Calculated properties

chalcopyrite magnesium silicon phosphide | r2SCAN (remark: without LO-TO splitting) | maximum zone-center phonon frequency (no LO-TO splitting) 481 cm-1
tetragonal Mg$_2$SiGeBi$_4$ (I-4) | PET-OMat-S (machine-learned potential) (remark: without LO-TO splitting) | maximum zone-center phonon frequency (no LO-TO splitting) 279 cm-1
orthorhombic Ga$_2$ScN$_3$ (Imm2) | PBEsol (remark: without LO-TO splitting) | maximum zone-center phonon frequency (no LO-TO splitting) 635 cm-1
tetragonal CdMn$_2$Ge (I4mm) | PBEsol (remark: without LO-TO splitting) | maximum zone-center phonon frequency (no LO-TO splitting) 380 cm-1
MoSeS (P-6m2) | r2SCAN+rVV10 (remark: without LO-TO splitting) | maximum zone-center phonon frequency (no LO-TO splitting) 460 cm-1; vs experimental value: MoSeS (P3m1): highest zone-centre phonon 442 cm⁻¹ (film, 1 layer, 10 K, Raman)
Ruddlesden–Popper TiNdNaO$_4$ (P4/nmm) | r2SCAN (remark: without LO-TO splitting) | maximum zone-center phonon frequency (no LO-TO splitting) 905 cm-1
γ-nickel orthosilicate, +1.6% biaxial strain in the (110) plane, other dimensions held | r2SCAN (remark: without LO-TO splitting) | maximum zone-center phonon frequency (no LO-TO splitting) 803 cm-1; vs experimental value: unstrained Ni2SiO4 (spinel, Fd-3m): highest zone-centre phonon 849 cm⁻¹ (Raman)
rhombohedral bismuth sulfate (Bi$_2$(SO$_4$)$_3$) (R-3c) | r2SCAN (remark: has imaginary modes; without LO-TO splitting) | maximum zone-center phonon frequency (no LO-TO splitting) 1221 cm-1
rhombohedral Al$_2$Ga$_3$P$_2$Sb$_3$ (R3m) | PBEsol (remark: without LO-TO splitting) | maximum zone-center phonon frequency (no LO-TO splitting) 372 cm-1
rhombohedral BiOsBa$_2$O$_6$ (R-3), -0.75% uniaxial strain along [1-100] | HSE06 (remark: not the ground state; doubtful: the cells may differ in a second way, such as a distortion that only some of them made, so their differences needn't come from the stated change; without LO-TO splitting) | maximum zone-center phonon frequency (no LO-TO splitting) 756 cm-1
cubic TiCu$_3$LiTe$_4$ (P-43m), +4.5% biaxial strain in the (111) plane | HSEsol+SOC (remark: without LO-TO splitting) | maximum zone-center phonon frequency (no LO-TO splitting) 302 cm-1
monoclinic RuNiCa$_2$O$_6$ (C2/m) | r2SCAN+U (remark: has imaginary modes; without LO-TO splitting) | maximum zone-center phonon frequency (no LO-TO splitting) 707 cm-1
inverse Heusler SnNiMn$_2$ | PET-OMat-S (machine-learned potential) (remark: not the ground state; without LO-TO splitting) | maximum zone-center phonon frequency (no LO-TO splitting) 226 cm-1
Si4C3Ge (Pmm2), +2% biaxial strain in the (001) plane, other dimensions held | r2SCAN (remark: without LO-TO splitting) | maximum zone-center phonon frequency (no LO-TO splitting) 757 cm-1
Ga3Al2P4Sb (Imm2) | PET-OMAD-S (machine-learned potential) (remark: without LO-TO splitting) | maximum zone-center phonon frequency (no LO-TO splitting) 431 cm-1
tetragonal YSi$_2$TaO$_8$ (I-4) | PET-OMAD-S (machine-learned potential) (remark: without LO-TO splitting) | maximum zone-center phonon frequency (no LO-TO splitting) 859 cm-1
orthorhombic ordered Sn$_{0.6}$Ge$_{0.4}$ (Imm2), at 1 GPa | PBEsol (remark: without LO-TO splitting) | maximum zone-center phonon frequency (no LO-TO splitting) 231 cm-1
rhombohedral TiScP$_2$ (R-3m) | MACE-MPA-0 (machine-learned potential) (remark: without LO-TO splitting) | maximum zone-center phonon frequency (no LO-TO splitting) 362 cm-1
hexagonal Ru$_7$Ge$_3$Si (P-6m2) | PBEsol (remark: without LO-TO splitting) | maximum zone-center phonon frequency (no LO-TO splitting) 390 cm-1
monoclinic VMg$_2$N$_3$ (C2/c) | r2SCAN (remark: has imaginary modes; without LO-TO splitting) | maximum zone-center phonon frequency (no LO-TO splitting) 815 cm-1
tetragonal PtPd$_2$V (P4/mmm), -1.6% biaxial strain in the (100) plane | PBEsol (remark: without LO-TO splitting) | maximum zone-center phonon frequency (no LO-TO splitting) 231 cm-1
ErNiGa2 (Cmcm, #63) | r2SCAN (remark: without LO-TO splitting) | maximum zone-center phonon frequency (no LO-TO splitting) 233 cm-1
orthorhombic HfAg$_2$BaSe$_4$ (I222) | r2SCAN+rVV10 (remark: without LO-TO splitting) | maximum zone-center phonon frequency (no LO-TO splitting) 235 cm-1
monoclinic sodium trihydrogen selenite (NaH$_3$Se$_2$O$_6$) (P2$_1$/c) | r2SCAN (remark: has imaginary modes; without LO-TO splitting) | maximum zone-center phonon frequency (no LO-TO splitting) 2760 cm-1
tetragonal Ag$_2$MgSiS$_4$ (I-42m), at 2 GPa | r2SCAN+D3(BJ) (remark: without LO-TO splitting) | maximum zone-center phonon frequency (no LO-TO splitting) 527 cm-1
monoclinic BaLi$_2$I$_4$ (C2/m) | r2SCAN (remark: without LO-TO splitting) | maximum zone-center phonon frequency (no LO-TO splitting) 303 cm-1
half-Heusler TiPtGe (F-43m), -1.5% biaxial strain in the (110) plane | r2SCAN (remark: without LO-TO splitting) | maximum zone-center phonon frequency (no LO-TO splitting) 261 cm-1
rhombohedral AlIn$_2$ScN$_4$ (R-3m) | PET-MAD-S 1.6 (machine-learned potential) (remark: without LO-TO splitting) | maximum zone-center phonon frequency (no LO-TO splitting) 690 cm-1
EuTmCuS3 (Cmcm) | r2SCAN (remark: has imaginary modes; without LO-TO splitting) | maximum zone-center phonon frequency (no LO-TO splitting) 305 cm-1
orthorhombic RuMn$_5$ (Cmmm) | SevenNet-0 (machine-learned potential) (remark: doubtful: it relaxed to a cell whose proportions differ from the given one's by over 8%; without LO-TO splitting) | maximum zone-center phonon frequency (no LO-TO splitting) 300 cm-1
rhombohedral LaBaNO (R3m), +1% biaxial strain in the (10-10) plane | PBEsol (remark: without LO-TO splitting) | maximum zone-center phonon frequency (no LO-TO splitting) 445 cm-1
monoclinic Pd$_8$Fe$_3$ (C2/m) | PBEsol (remark: without LO-TO splitting) | maximum zone-center phonon frequency (no LO-TO splitting) 224 cm-1